DFT results

r2SCAN meta-GGA predicts that Ga2PtZn8 [C2/m, no. 12] has an energy above hull of 77 meV/atom, a cohesive energy of 2.21 eV/atom, a states at Fermi level of 0.24 per eV per atom, an unenhanced Sommerfeld coefficient of 6.2 mJ/(mol K²), a density of 8.19 g/cm³ and a formation energy with spin-orbit coupling of -0.099 eV/atom. r2SCAN meta-GGA gives Cu5Pd6Sc [Cmmm, no. 65] an energy above hull of 15 meV/atom, a cohesive energy of 4.36 eV/atom, a states at Fermi level of 0.24 per eV per atom, an unenhanced Sommerfeld coefficient of 6.8 mJ/(mol K²) and a density of 10.04 g/cm³. r2SCAN meta-GGA gives DyGe2Ru2 [I4/mmm, no. 139] a vibrational entropy (50 K) of 18.5 J/(mol K), a vibrational entropy (100 K) of 57.5 J/(mol K), a vibrational entropy (200 K) of 122.5 J/(mol K), a vibrational entropy (298 K) of 167.5 J/(mol K), a vibrational entropy (600 K) of 251.5 J/(mol K) and a vibrational entropy (1000 K) of 314.5 J/(mol K). r2SCAN meta-GGA gives Cu4Gd3Ge4 [Immm, no. 71] an energy above hull of 0.0 meV/atom, a cohesive energy of 4.57 eV/atom, a states at Fermi level of 0.21 per eV per atom, an unenhanced Sommerfeld coefficient of 5.4 mJ/(mol K²) and a density of 8.60 g/cm³. In the lab, it shows a density of 8.2 g/cm³ (Gd6Cu8Ge8 type). r2SCAN+rVV10 gives Ge3Te4Y8Zn [R-3m, no. 166] an energy above hull of 63 meV/atom, a cohesive energy of 4.94 eV/atom, a states at Fermi level of 0.35 per eV per atom, an unenhanced Sommerfeld coefficient of 13.3 mJ/(mol K²), a density of 5.72 g/cm³ and a formation energy with spin-orbit coupling of -1.275 eV/atom. r2SCAN meta-GGA predicts that Cu2CrTe3 [C2/m] has an energy above hull of 38 meV/atom, a cohesive energy of 3.24 eV/atom, a states at Fermi level of 0.36 per eV per atom, an unenhanced Sommerfeld coefficient of 5.04 mJ/(mol K²), a density of 6.62 g/cm³ and a formation energy with spin-orbit coupling of -0.226 eV/atom. r2SCAN meta-GGA gives Cu7In3 with Ag on 6 of 28 Cu sites and Pb on 5 of 12 In sites (remark: it fails the test of stability) a volume change on forming from the elements of -6.85 %, a heat of formation of 0.0641 eV/atom and an energy above competing phases of 0.0899 eV/atom. PBEsol+DMFT predicts that FeCo2Te4 [C2/m] has an electronic heat capacity coefficient γ of 25.025 mJ/(mol K²). r2SCAN+U predicts that Mo2O5 [I-4, no. 82] has an energy above hull of 56 meV/atom, a states at Fermi level of 0.014 per eV per atom, an unenhanced Sommerfeld coefficient of 0.21 mJ/(mol K²) and a density of 4.78 g/cm³. PBEsol+DMFT gives AsPPd6Pt2 [Cm, no. 8] an electronic heat capacity coefficient γ of 9.44 mJ/(mol K²). r2SCAN meta-GGA predicts that AlAu2 [Pnma, no. 62] has an energy above hull of 0.0 meV/atom, a cohesive energy of 3.80 eV/atom, a states at Fermi level of 0.20 per eV per atom, an unenhanced Sommerfeld coefficient of 1.38 mJ/(mol K²), a density of 14.14 g/cm³ and a formation energy with spin-orbit coupling of -0.339 eV/atom. In experiments on AlAu2 (phase not stated), the formation enthalpy is -25 kcal/mol (298 K). PBEsol+DMFT predicts that CoCuLaP2 [I-4m2, no. 119] has an electronic heat capacity coefficient γ of 5.930 mJ/(mol K²). r2SCAN meta-GGA predicts that Sc2NTe [R-3m] has an energy above hull of 268 meV/atom, a cohesive energy of 5.27 eV/atom, a states at Fermi level of 0.62 per eV per atom, an unenhanced Sommerfeld coefficient of 5.88 mJ/(mol K²), a density of 5.54 g/cm³ and a formation energy with spin-orbit coupling of -1.490 eV/atom. r2SCAN meta-GGA gives CHfN3Nb3 [Pm-3m, no. 221] a lowest optical phonon at the zone centre (negative if imaginary) of 126.3 cm⁻¹, a mean linear thermal expansion coefficient at 300 K of 10.39 10⁻⁶/K, a mean Grüneisen parameter at 300 K of 3.233, a heat capacity at constant pressure at 300 K of 165.28 J/(mol K) and an entropy at 298.15 K of 198.16 J/(mol K). PBEsol+DMFT gives Bi2Hf3NbP2 [P3m1, no. 156] an electronic heat capacity coefficient γ of 8.128 mJ/(mol K²). PBEsol+DMFT gives the (001) surface of ScMnGe [I4/mmm] (6.7 Å film) an electronic heat capacity coefficient γ of 31.62 mJ/(mol K²). PBEsol+DMFT gives FeS [P4/nmm] (-1% uniaxial strain along [100]) an electronic heat capacity coefficient γ of 3.110 mJ/(mol K²). In the lab, FeS (P4/nmm) shows a Sommerfeld coefficient of 5.1 mJ/(mol K²) (at a low temperature, from the heat capacity, on a single crystal). r2SCAN meta-GGA gives ordered Mg1.5Zn0.5In [Ibam, no. 72] an energy above hull of 91 meV/atom, a cohesive energy of 1.95 eV/atom, a states at Fermi level of 0.33 per eV per atom, an unenhanced Sommerfeld coefficient of 2.31 mJ/(mol K²) and a density of 4.58 g/cm³. PBEsol+DMFT predicts that Co2GaHf2InIr2 [P-4m2, no. 115] (P-4m2 order with 33% unlike pairs) has an electronic heat capacity coefficient γ of 21.088 mJ/(mol K²). PET-OMAD-S (machine-learned potential) predicts that PtTa [P4/mmm, no. 123] has an entropy at 298.15 K of 76.66 J/(mol K). r2SCAN, harmonic, at constant volume gives Ba2Rh12Sb7 [P-6, no. 174] a harmonic heat capacity at 298 K by r2SCAN of 502 J/(mol K). r2SCAN meta-GGA gives B2CrMo2 [P4/mbm, no. 127] an energy above hull of 0.0 meV/atom, a cohesive energy of 5.85 eV/atom, a states at Fermi level of 0.44 per eV per atom, an unenhanced Sommerfeld coefficient of 5.20 mJ/(mol K²) and a density of 8.35 g/cm³. r2SCAN meta-GGA predicts that Co7Fe [Im-3m, no. 229] has an energy above hull of 4 meV/atom, a cohesive energy of 4.77 eV/atom, a states at Fermi level of 0.83 per eV per atom, an unenhanced Sommerfeld coefficient of 15.68 mJ/(mol K²) and a density of 8.79 g/cm³. r2SCAN meta-GGA gives Al7Ca3Cu2 [R-3m, no. 166] an energy above hull of 4 meV/atom, a cohesive energy of 3.62 eV/atom, a states at Fermi level of 0.36 per eV per atom, an unenhanced Sommerfeld coefficient of 10.3 mJ/(mol K²) and a density of 3.17 g/cm³. r2SCAN+U gives corkite (Fe3H6O14PPbS) an isochoric heat capacity (50 K) of 62 J/(mol K), an isochoric heat capacity (100 K) of 156 J/(mol K), an isochoric heat capacity (200 K) of 294 J/(mol K), an isochoric heat capacity (298 K) of 385 J/(mol K), an isochoric heat capacity (600 K) of 515 J/(mol K) and an isochoric heat capacity (1000 K) of 575 J/(mol K). r2SCAN+rVV10 predicts that Br2La4PtRh [P2/m, no. 10] has an energy above hull of 0.0 meV/atom, a cohesive energy of 5.37 eV/atom, a states at Fermi level of 0.63 per eV per atom, an unenhanced Sommerfeld coefficient of 11.92 mJ/(mol K²), a density of 7.05 g/cm³ and a formation energy with spin-orbit coupling of -1.386 eV/atom. r2SCAN meta-GGA gives Al2Cu2IrPtZr2 [P-4m2, no. 115] an energy above hull of 67 meV/atom, a cohesive energy of 5.65 eV/atom, a states at Fermi level of 0.54 per eV per atom, an unenhanced Sommerfeld coefficient of 10.16 mJ/(mol K²), a density of 9.91 g/cm³ and a formation energy with spin-orbit coupling of -0.745 eV/atom. PBEsol, quasi-harmonic to first order, at constant pressure, with the electrons' part, if any gives NpPd7 [Fm-3m, no. 225] a heat capacity at constant pressure at 300 K by PBEsol of 208.0 J/(mol K). r2SCAN meta-GGA gives Ga2LaNiPd [P4/nmm, no. 129] an energy above hull of 4 meV/atom, a cohesive energy of 4.39 eV/atom, a states at Fermi level of 0.83 per eV per atom, an unenhanced Sommerfeld coefficient of 9.85 mJ/(mol K²) and a density of 8.04 g/cm³. PBEsol + SOC gives BaPtP [P213] a superconducting gap of 0.018 meV, a London penetration depth of 150 nm, a coherence length of 2100 nm, a Sommerfeld coefficient with phonon enhancement of 3.4 mJ/(K² mol of formula units), a states of both spins at Fermi level of 0.36 per eV per atom and a plasma energy of 1.6 eV. Experimentally, BaPtP (P213) has a Sommerfeld coefficient of 2.7 mJ/(mol K²) (from 2.0 to 3.2 K, from the heat capacity, on a polycrystal). r2SCAN meta-GGA gives PS3Y4 [Pm-3m, no. 221] an energy above hull of 1 meV/atom, a cohesive energy of 5.80 eV/atom, a states at Fermi level of 0.38 per eV per atom, an unenhanced Sommerfeld coefficient of 7.20 mJ/(mol K²) and a density of 4.66 g/cm³. r2SCAN meta-GGA predicts that As2Li4O7 [P-1, no. 2] has a vibrational entropy (50 K) of 13 J/(mol K), a vibrational entropy (100 K) of 47 J/(mol K), a vibrational entropy (200 K) of 131 J/(mol K), a vibrational entropy (298 K) of 211 J/(mol K), a vibrational entropy (600 K) of 394 J/(mol K) and a vibrational entropy (1000 K) of 549 J/(mol K).